DFT results

V₂Os₃Si₂ (space group R3m) | r²SCAN | interband onset: 0.61 eV | sunlight absorbed by an opaque piece: 45 % | daylight through a 10 nm film: 12 % | width of hyperbolic range: 0.00 eV | mean interband ε2 from 800 to 2500 nm: 10
two-layer pseudowollastonite (CaSiO₃), Ca-site vacancy (VCa), site 4c at 0.25 0.25 0 | r²SCAN with HSE06 band edges (remark: further charges may be stable) | zero phonon line (electron capture at charge -1): 4.21 eV | relaxation energy (electron capture at charge -1): 1.67 eV | mean phonon energy (electron capture at charge -1): 70 meV | lower bound on the Huang Rhys factor (electron capture at charge -1): 23.9 | classical barrier to nonradiative capture (electron capture at charge -1): 0.97 eV | emission peak if radiative (electron capture at charge -1): 2.55 eV
La2Pt4Ga3As (space group P-4m2) | r²SCAN | reflectance (450 nm): 43 % | reflectance (550 nm): 54 % | reflectance (633 nm): 53 % | reflectance (650 nm): 56 %
hexagonal Ge₂Sb₂Te₅ | r²SCAN+rVV10 | mean linear thermal expansion (100 K): 15.6 ppm/K | mean linear thermal expansion (200 K): 17.0 ppm/K | mean linear thermal expansion (300 K): 17.2 ppm/K | mean linear thermal expansion (400 K): 17.3 ppm/K | mean linear thermal expansion (500 K): 17.3 ppm/K [measured: Ge2Sb2Te5 (phase not stated): linear thermal expansion coefficient = 23.5 10⁻⁶/K (300 to 900 K)]
Ti₂IrS₆ (space group C2/m) | r²SCAN+rVV10 | states at the Fermi level: 0.26 per eV per atom
KNaBeGeCl₆ (space group R3), +2% biaxial strain in the (0001) plane | HSE06+BSE | binding energy of the lowest direct exciton: 1.745 eV | energy of the lowest bright exciton: 3.588 eV | refractive index at 589 nm with excitons: 1.822
CuMgCoF₆ (space group C2/c) | r²SCAN+U | field gradient Vzz (Cu): -24.1 ×10²¹ V/m² | field gradient's asymmetry (Cu): 0.83 | quadrupole coupling size (Cu): 128 MHz | highest NQR line (Cu): 71.2 MHz | field gradient Vzz (Mg): -1.49 ×10²¹ V/m² | field gradient's asymmetry (Mg): 0.39
CBr₂Se₄ (space group Pna2₁), +0.75% uniaxial strain along [010] | HSE06+D3 | volume: 29.0 Å³/atom [measured: unstrained CBr2Se4 (Pna21): volume = 26.82 Å³/atom (diffraction)]